First-principles data

DFT (r2SCAN) gives Ca5LaGa6 in Cmmm an energy above the hull (EAH) of 74 meV per atom, a crystal binding energy relative to isolated atoms of 3.12 eV/atom, a density of states at the Fermi level of 0.48 per eV per atom, an unrenormalized Sommerfeld coefficient γ0 of 13.6 mJ/(mol K²) and a crystal density of 4.23 g/cc.

DFT (r2SCAN) predicts that β-Ga2Se3 in Cc has an average atomic volume at 300 K of 25.51 Å³/atom, a theoretical density at a temperature of 300 K of 4.90 g/cc, a B_static of 35 GPa, a 0 K bulk modulus of 34 GPa, a 300 K bulk modulus of 33 GPa and a Cp at 300 K of 118.5 J/(mol K). In experiments on it, the volume is 24.56 Å³/atom (diffraction) and the bulk modulus is 51 GPa (powder, high-pressure X-ray diffraction). In experiments on Ga2Se3 (α, F-43m), the heat capacity is 116.3 J/(mol K) (298 K).

PBEsol+DMFT gives Ti8Fe6IrRh in I4/mmm a Sommerfeld coefficient γ of 40.93 mJ/(mol K²).

DFT (r2SCAN) gives IrSb in P63/mmc a lowest optical phonon frequency at Γ (imaginary shown as negative) of 48.81 cm-1, an average linear CTE at 300 K of 9.299 ×10⁻⁶ K⁻¹, a linear thermal expansion coefficient perpendicular to the c axis at 300 K of 13.65 ×10⁻⁶ K⁻¹, a linear thermal expansivity along c at 300 K of 0.599 ×10⁻⁶ K⁻¹, a macroscopic Grüneisen parameter at 300 K of 2.396 and a Cp at 300 K of 49.92 J/(mol K).

r2SCAN+rVV10 gives a-Ga16Ge45Se39 (remark: a learned potential made the glass) a phonon entropy Sph (T = 300 K) of 4.52 k_B per atom and an energy of zero-point motion of 28.6 meV per atom.

DFT (r2SCAN) predicts that Sc3Hf4 in P63/m has an energy above the hull (EAH) of 15 meV per atom, a crystal binding energy relative to isolated atoms of 5.35 eV/atom, a density of states at the Fermi level of 1.06 per eV per atom, an unrenormalized Sommerfeld coefficient γ0 of 17.50 mJ/(mol K²), a crystal density of 8.70 g/cc and a formation energy E_f calculated with spin–orbit coupling (SOC) of 0.008 eV/atom.

DFT (PBEsol) predicts that RuIr in P4/mmm has a third-law entropy at 298.15 K of 64.12 J/(mol K).

DFT (PBEsol) gives CaInSe2 in P4/mmm a third-law entropy at 298.15 K of 168.08 J/(mol K).

PBEsol+DMFT gives FeIr5 in Cmmm (+2.4% uniaxial strain along [100]) a Sommerfeld coefficient γ of 26.250 mJ/(mol K²).

DFT (r2SCAN) predicts that CuSO4·H2O in P-1 has a phonon entropy Sph(50 K) of 9.9 J/(mol K), a phonon entropy Sph(100 K) of 36.0 J/(mol K), a phonon entropy Sph(200 K) of 89.1 J/(mol K), a phonon entropy Sph(298 K) of 135.0 J/(mol K), a phonon entropy Sph(600 K) of 242.1 J/(mol K) and a phonon entropy Sph(1000 K) of 336.6 J/(mol K). As measured, it has a standard entropy of 146 J/(mol K) for CuSO4(H2O) (298.15 K).

PBEsol+DMFT gives TiRh2Al in Fm-3m a Sommerfeld coefficient γ of 8.192 mJ/(mol K²).

r2SCAN+rVV10 predicts that CsBaPS4 in Pnma has a phonon entropy Sph(50 K) of 42.7 J/(mol K), a phonon entropy Sph(100 K) of 100.8 J/(mol K), a phonon entropy Sph(200 K) of 185.5 J/(mol K), a phonon entropy Sph(298 K) of 244.3 J/(mol K), a phonon entropy Sph(600 K) of 358.4 J/(mol K) and a phonon entropy Sph(1000 K) of 445.9 J/(mol K).